DFT results

Formula	Symmetry	System	measured	Method	Remark	Result
ULi<sub>3</sub>N<sub>3</sub>	I4mm, no. 107	-	-	HSE06 hybrid DFT	-	computed minimum direct band gap 1.07 eV; bandgap calculated with spin–orbit coupling (SOC) 1.07 eV; theoretical density 5.99 g/cm3; E<sub>compound</sub> − E<sub>competing</sub> phases 116 meV atom⁻¹
Rb<sub>2</sub>Ge<sub>2</sub>S<sub>5</sub>	C2/c, no. 15	-	-	r²SCAN+rVV10	-	formation enthalpy -0.92 eV atom⁻¹
ordered AlP<sub>0.75</sub>As<sub>0.25</sub>	Pmm2, no. 25	V<sub>As</sub><sup>×</sup>, 32-atom cell	-	DD-r²SCANH	doubtful	computed maximum bandgap in the neighbourhood of the Fermi energy 0.825 eV
Ba4InBi8	Pmm2	-	-	r²SCAN+rVV10	-	formation enthalpy -0.70 eV atom⁻¹
Lu<sub>3</sub>MgO	Pm-3m, no. 221	-	-	r2SCAN meta-GGA	-	DOS near E<sub>F</sub> (about ±0.2 eV) 0.477 states/eV per atom
Rh<sub>2</sub>Ca<sub>2</sub>SiGeN<sub>2</sub>	P2<sub>1</sub>/m, no. 11	-	-	r²SCAN+D3(BJ)	-	computed energy gap 0.00 eV
PbK<sub>2</sub>Br<sub>4</sub>	C2/m, no. 12	-	-	DFT (PBEsol)	without LO-TO splitting	highest Γ-point phonon frequency 137 cm-1
Rh2O3(II)-type In<sub>2</sub>O<sub>3</sub>	-	vanadium on the indium site	-	r²SCAN with HSE06 band edges	further charges may be stable	(2+/+) level relative to the valence band maximum 1.83 eV
ordered ZrSe<sub>0.5</sub>S<sub>1.5</sub>	C2/m, no. 12	V<sub>Se</sub>, in the growth that favours it most	-	r²SCAN+rVV10 with HSE06 band edges	further charges may be stable	E<sub>f</sub>(q = +2, E<sub>F</sub> = E<sub>VBM</sub>) -0.55 eV; E<sub>f</sub>(q = +1, E<sub>F</sub> = E<sub>VBM</sub>) 0.74 eV; E<sub>f</sub>(q = 0, E<sub>F</sub> = E<sub>VBM</sub>) 2.06 eV
Cu<sub>10</sub>MgLa	Pmmm, no. 47	-	-	r2SCAN meta-GGA	-	formation enthalpy -0.08 eV atom⁻¹
2H-CuScO2	P63/mmc	O vacancy	-	HSE06 hybrid DFT	further charges may be stable	(2+/+) level relative to the valence band maximum 0.57 eV; (2+/+) level's depth below the conduction band minimum 3.10 eV; (+/0) level relative to the valence band maximum 1.09 eV; (+/0) level's depth below the conduction band minimum 2.58 eV
Au<sub>2</sub>S	Pn-3m, no. 224	+0.8% uniaxial strain along [111]	-	WC	doubtful: the result may owe much to the strain of another method's geometry	computed minimum direct energy gap 1.796 eV
Ga<sub>2</sub>GeSe	I-42d, no. 122	-	-	GW (G₀W₀@r²SCAN)	-	computed energy gap 1.24 eV
Cu<sub>3</sub>Ba<sub>2</sub>O<sub>5</sub>	Cmmm, no. 65	-	-	PBEsol+DMFT at 600 K	-	smaller of the magnetic-ion shares of the valence and conduction band edge states in DMFT, taken as 0 when no gap exists or a wide band sets it 0.00 %
Gadox (Gd<sub>2</sub>O<sub>2</sub>S)	-	at 600 K	-	r2SCAN meta-GGA	-	frequency at 50% cumulative lattice thermal conductivity 67 cm-1; frequency at 90% cumulative lattice thermal conductivity 145 cm-1
Au<sub>2</sub>CoLa<sub>8</sub>	C2/m, no. 12	-	-	r2SCAN meta-GGA	-	theoretical density 7.24 g/cm3
Co<sub>3</sub>FeLaB	P6/mmm, no. 191	-	-	r2SCAN meta-GGA	-	theoretical density 8.09 g/cm3
HoCu3Fe4O12	Im-3	at 300 K	-	r²SCAN+U	-	monoisotopic lattice thermal conductivity 2.4 W/m·K; heat capacity at constant volume (C<sub>v</sub>) 3.18 MJ/(m³ K); heat-capacity-weighted mean anharmonic linewidth relative to frequency (%) 4.2; third- to second-order force ratio F<sub>3</sub>/F<sub>2</sub> in percent at classical thermal displacements 14
Sr<sub>4</sub>La	R-3m, no. 166	-	-	DFT-LDA	-	formation enthalpy 0.12 eV atom⁻¹
Ba2Cu2NiF12	P-1	-	-	r²SCAN+U	-	energy above the convex hull 0.0 meV atom⁻¹; theoretical density 5.11 g/cm3
CdSiPBi	I2<sub>1</sub>2<sub>1</sub>2<sub>1</sub>, no. 24	-	-	HSE06 hybrid DFT	-	computed energy gap 0.30 eV
Pd9CdIn2	P-3m1	-	-	SevenNet-0 (machine-learned potential)	-	volume per atom 16.5 Å³ per atom
PuK<sub>4</sub>F<sub>10</sub>	C2/m, no. 12	-	-	r²SCAN+U	-	NN F–F separation 2.00 angstrom; first-neighbor distance r(Pu–F) 2.17 angstrom; first-neighbor distance r(K–F) 2.59 angstrom
BaB6	Pm-3m	(100) surface, ending in Ba over B	work function = 3.4 eV ((100) face, 300 K, field-emission retarding potential)	r2SCAN meta-GGA	-	work function φ 2.23 eV